niobium nitride (NbN) [#189]
functional: r2SCAN meta-GGA
net spin moment: 0.00 μ_B/atom

palladium diselenide (PdSe<sub>2</sub>) [#12]
functional: r2SCAN+rVV10
E<sub>form</sub>: -0.24 eV atom⁻¹

lanthanum oxyselenide (La<sub>2</sub>O<sub>2</sub>Se) [#164]
functional: r2SCAN+rVV10
average volume per atom: 20.6 Å3/atom
expt.: volume = 20.44 Å³/atom (diffraction)

Cd<sub>5</sub>O<sub>7</sub>Rb<sub>4</sub> [#15]
functional: r2SCAN meta-GGA
ρ<sub>calc</sub>: 5.55 g/cm3
signed distance to the hull of all other phases (positive above): 7 meV/atom
cohesive energy (E<sub>coh</sub>): 3.01 eV atom⁻¹

F<sub>8</sub>Lu<sub>2</sub>Pb [#2]
functional: HSE06 hybrid DFT
theoretical bandgap: 6.64 eV

Ir<sub>3</sub>Si [#221]
functional: AM05
remark: without LO-TO splitting
maximum zone-center phonon frequency (no LO-TO splitting): 219 cm-1

CuLaS<sub>2</sub> [#205]
functional: r2SCAN meta-GGA
ρ<sub>calc</sub>: 4.75 g/cm3
cohesive energy (E<sub>coh</sub>): 5.02 eV atom⁻¹
expt.: CuLaS2 (monoclinic, P21/c): density = 5.3 g/cm³ (single crystal, X-ray density)

ordered Ba<sub>0.5</sub>Sr<sub>1.5</sub>Pt [#164]
functional: r2SCAN meta-GGA
solar absorption efficiency of a flat surface: 52 %
visible light transmittance of a film 200 nm thick: 0.0 %

ILuSe [#59]
functional: r2SCAN with spin-orbit coupling
valley splitting at the valence band maximum (r2SCAN): 0.000 meV

B2NAs [P-4m2], +3% uniaxial strain along [110], other dimensions held
functional: PET-OMat-S (machine-learned potential)
strain energy: 10.31 meV/atom
tension-positive uniaxial stress: 11.19 GPa

AlSc<sub>2</sub>Si<sub>2</sub> [#139]
functional: DFT (PBE)
ρ<sub>calc</sub>: 2.83 g/cm3
signed distance to the hull of all other phases (positive above): 426 meV/atom
cohesive energy (E<sub>coh</sub>): 4.44 eV atom⁻¹
DOS(E<sub>F</sub>): 0.62 per eV per atom

ordered Sb<sub>2</sub>Se<sub>1.5</sub>Te<sub>1.5</sub> [#31], ultrathin sheet, 2-layer-thick film
functional: PET-MAD-S 1.6+D3(BJ) (machine-learned potential)
energy of cleavage: 0.45 J/m²